Simulation summary

[DFT-r2SCAN] Ho2Re2C3 (C2/m): G = 106 GPa, Young's modulus = 268 GPa
[r²SCAN+rVV10] CrGeS3 (R-3, rhombohedral): E_above_hull = 30 meV per atom, atomization energy per atom = 4.09 eV atom⁻¹, crystallographic density Dx = 3.79 g/cm³
[DFT-HSE06] Mg2Cd3Te5 (C2), (100) surface, 20.4 Å film: theoretical bandgap = 1.71 eV [measured: Cd0.6Mg0.4Te (alloy, F-43m): band gap = 2.35 eV (film, 5 K)]
[PET-MAD] Hf2SnC MAX phase (P63/mmc), (0001) surface: adsorption energy of intact H2O from a machine-learned potential, with geometries optimized by the same potential = -0.96 eV
[linear response in r²SCAN] Zr6AgIn (Pm-3, cubic): e-ph coupling parameter λ from the r²SCAN meta-GGA = 0.50
[r²SCAN + SOC] Ti2MnNiIr2Ga2 (P-4m2, tetragonal): spin magnetization μ₀M = 0.27 T
[PBEsol+DMFT] NiAgCu2 (I4/mmm), (100) surface, 3.7 Å film: maximum dynamically screened moment of a d shell in the paramagnetic state = 0.334 Bohr magnetons, largest instantaneous d-electron local moment = 0.968 Bohr magnetons, quasiparticle mass enhancement 1/Z = 1.791
[r²SCAN+rVV10] CsRb2AlBi2 (Ibam, orthorhombic): electron effective mass m* = 0.13 mₑ